Computed values

Cs2Rb3TlBr6 in C2/m
functional: r²SCAN+rVV10
volume: 41.6 Å³/atom

CsZr3F13 in P63mc
functional: r²SCAN+rVV10
volume: 15.0 Å³/atom

Nb4Co2N in Fd-3m
functional: DFT (r2SCAN)
volume: 13.9 Å³/atom

Sr2SiO4 in I4/mmm
functional: rMS-RPBEl
volume: 12.5 Å³/atom

Ti3W2Rh in P4/mmm
functional: SG4
volume: 15.2 Å³/atom

Er15Ga2Si14 in Immm
functional: r²SCAN+rVV10
volume: 20.6 Å³/atom

NaSrSb in P63/mmc, -0.5% uniaxial strain along [1-100]
functional: TPSSh
volume: 32.1 Å³/atom

LaYRu2Si4 in Pm
functional: DFT (r2SCAN)
volume: 18.4 Å³/atom

AgPN2 in I-42d
functional: PET-OMat-S+D3(BJ) (machine-learned potential)
volume: 11.0 Å³/atom

Ba2ZnF6 in I4/mmm, -1% biaxial strain in the (110) plane
functional: DFT-PBEsol
volume: 14.7 Å³/atom

AgCuS in Cmcm
functional: r²SCAN+rVV10
volume: 17.8 Å³/atom
expt.: volume 18.00 Å³/atom (diffraction)

YIn3Se6 in P21/m
functional: r²SCAN+rVV10
volume: 24.7 Å³/atom

CaIn2O2 in Ibam
functional: DFT (r2SCAN)
volume: 19.5 Å³/atom

Ca3Ga2As4 in C2/c
functional: vdW-DF3-opt2
volume: 24.1 Å³/atom

Mn5FePt2Ni8 in P-1
functional: DFT-PBEsol
volume: 11.7 Å³/atom

PdCu2AgAu in C2/m
functional: DFT (r2SCAN)
volume: 14.6 Å³/atom

Mn11Si9N20 in I-4
functional: DFT (r2SCAN)
volume: 10.6 Å³/atom

Mg2NbO2F3 in Pnma
functional: DFT (r2SCAN)
volume: 11.1 Å³/atom

SrAuZn2Ga in Imm2
functional: r²SCAN+SOC
volume: 20.6 Å³/atom

HgCd4Se5 in R3m
functional: PET-MAD-S 1.6 (machine-learned potential)
volume: 29.0 Å³/atom

K3CrO3F3 in R3
functional: DFT (r2SCAN)
volume: 15.9 Å³/atom

MgIn2SeS3 in P1
functional: DFT (LDA)
volume: 24.8 Å³/atom

TiNb3W3Al in R3, -0.75% uniaxial strain along [11-20]
functional: DFT (r2SCAN)
volume: 16.6 Å³/atom

La3GdW6O23F in P1
functional: DFT (r2SCAN)
volume: 14.7 Å³/atom

Y2SnSe4 in C2/m
functional: DFT-PBEsol
volume: 28.7 Å³/atom

Mg4ZrRh5 in P4/mmm
functional: DFT (r2SCAN)
volume: 15.4 Å³/atom

CuInHfTe3 in P21/m
functional: r²SCAN+rVV10
volume: 28.1 Å³/atom

In2Ga5As5Sb2 in R3m, at 4 GPa
functional: DFT (r2SCAN)
volume: 24.7 Å³/atom

B2 CaTl
functional: DFT (r2SCAN)
volume: 28.7 Å³/atom
expt.: volume 28.47 Å³/atom (diffraction)

Be2CdZnSe4 in I-42m
functional: vdW-DF2
volume: 23.1 Å³/atom

KMnPuSe3 in Cmcm
functional: r²SCAN+rVV10
volume: 28.3 Å³/atom

K3Li3MgBr8 in R-3m
functional: r²SCAN+rVV10
volume: 27.8 Å³/atom